Simulation summary

rhombohedral Sc2S3 (R-3c) by r2SCAN => volume 21.2 Å³ per atom
rhombohedral PAt3 (R-3), +0.75% biaxial strain parallel to (0001) by r2SCAN+D3(BJ) => volume 41.5 Å³ per atom
monoclinic SnKBrF2 (P21/m) by r2SCAN+rVV10 => volume 23.6 Å³ per atom
tetragonal CuO (P42/mmc) by PET-OMAD-S (machine-learned potential) => volume 10.7 Å³ per atom; vs experiment: CuO (C2/c): volume 10.13 Å³/atom (diffraction)
tetragonal Ni2PtCo3 (I41/amd), -1.2% biaxial strain parallel to (001) by PBEsol => volume 11.1 Å³ per atom
triclinic NiBiY2O6 (P1) by r2SCAN+U+rVV10 => volume 13.6 Å³ per atom
monoclinic Be2F3I (Cm) by HSE06+D3 => volume 20.1 Å³ per atom
CaPt (P63/mmc) by r2SCAN => volume 24.1 Å³ per atom